Compound & Symmetry & System & Theory & Result & lab value \\
\hline
ZrRhSb & F-43m & - & HSE06+D3 & computed smallest valence-to-conduction band separation at the same k-point 2.68 eV; ρ_calc 8.88 g/cm³; formation energy ΔE_cp relative to the most competing phases -269 meV atom⁻¹ & - \\
γ-lithium thiophosphate & - & - & hybrid DFT (HSE06) & computed smallest valence-to-conduction band separation at the same k-point 3.95 eV; ρ_calc 1.90 g/cm³; formation energy ΔE_cp relative to the most competing phases 12 meV atom⁻¹ & - \\
HgZn₂S₃ & Imm2, no. 44 & - & r²SCAN+rVV10 & computed smallest valence-to-conduction band separation at the same k-point 1.38 eV & - \\
Cs3Ag2AuBi2 & C2/m & - & hybrid DFT (HSE06) & computed smallest valence-to-conduction band separation at the same k-point 1.79 eV & - \\
Ca2LuNbO6 & P21/c & - & hybrid DFT (HSE06) & computed smallest valence-to-conduction band separation at the same k-point 5.01 eV & - \\
FeTcO₃ & Pna2₁, no. 33 & - & hybrid DFT (HSE06) & computed smallest valence-to-conduction band separation at the same k-point 1.73 eV; ρ_calc 6.42 g/cm³ & - \\
Ca₃FeO₄ & R3̄m, no. 166 & - & hybrid DFT (HSE06) & computed smallest valence-to-conduction band separation at the same k-point 3.49 eV; ρ_calc 3.92 g/cm³ & - \\
Mg(OH)F (magnesium hydroxyfluoride) & Pmn2₁, no. 31 & - & hybrid DFT (HSE06) & computed smallest valence-to-conduction band separation at the same k-point 7.02 eV; ρ_calc 2.85 g/cm³; formation energy ΔE_cp relative to the most competing phases 12 meV atom⁻¹ & Mg(OH)F (phase not stated): density = 2.743 g/cm³ (X-ray density, X-ray cell volume) \\
BeF2 & P63/mmc & - & hybrid DFT (HSE06) & computed smallest valence-to-conduction band separation at the same k-point 10.05 eV & - \\
BaMgF4 & Cmc21 & - & hybrid DFT (HSE06) & computed smallest valence-to-conduction band separation at the same k-point 9.44 eV & optical gap = 9.5 eV (absorption onset from transmission and excitation spectra) \\
LuAlF₆ & P312, no. 149 & - & hybrid DFT (HSE06) & computed smallest valence-to-conduction band separation at the same k-point 10.04 eV & - \\
Ba₂BiSbO₆ & R3̄, no. 148 & - & hybrid DFT (HSE06) & computed smallest valence-to-conduction band separation at the same k-point 4.01 eV & - \\
CoTiNbO₆ & R3, no. 146 & ISPIN = 1 & r²SCAN+U & computed smallest valence-to-conduction band separation at the same k-point 2.45 eV & - \\
NbS₂ICl & Cm, no. 8 & - & hybrid DFT (HSE06) & computed smallest valence-to-conduction band separation at the same k-point 2.38 eV & - \\
NaSb₃O₄I₂ & P1, no. 1 & - & hybrid DFT (HSE06) & computed smallest valence-to-conduction band separation at the same k-point 3.05 eV & - \\
Sn₅O₆ & P2₁/c, no. 14 & - & r²SCAN+rVV10 & computed smallest valence-to-conduction band separation at the same k-point 1.85 eV & - \\
InS (indium monosulfide) & Pnnm, no. 58 & - & hybrid DFT (HSE06) & computed smallest valence-to-conduction band separation at the same k-point 2.54 eV & smallest direct gap = 2.45 eV (single crystal, 290 K, electroreflectance) \\
Li₂MgGeS₄ & Pc, no. 7 & - & hybrid DFT (HSE06) & computed smallest valence-to-conduction band separation at the same k-point 4.12 eV & - \\
TlAuSe & Cmcm, no. 63 & - & hybrid DFT (HSE06) & computed smallest valence-to-conduction band separation at the same k-point 1.02 eV & - \\
ThClF₃ & P6̄m2, no. 187 & - & hybrid DFT (HSE06) & computed smallest valence-to-conduction band separation at the same k-point 6.03 eV; ρ_calc 6.12 g/cm³ & - \\
HgV2O6 & C2/m & - & DFT (PBEsol) & computed smallest valence-to-conduction band separation at the same k-point 2.50 eV & - \\
Rb(AsF₃)(BF₄) & P1̄, no. 2 & - & hybrid DFT (HSE06) & computed smallest valence-to-conduction band separation at the same k-point 7.76 eV & - \\
Pb2CdF6 & P-3m1 & - & hybrid DFT (HSE06) & computed smallest valence-to-conduction band separation at the same k-point 5.56 eV & - \\
CsGeBr3 & P4mm & - & r²SCAN+rVV10 & computed smallest valence-to-conduction band separation at the same k-point 0.72 eV & - \\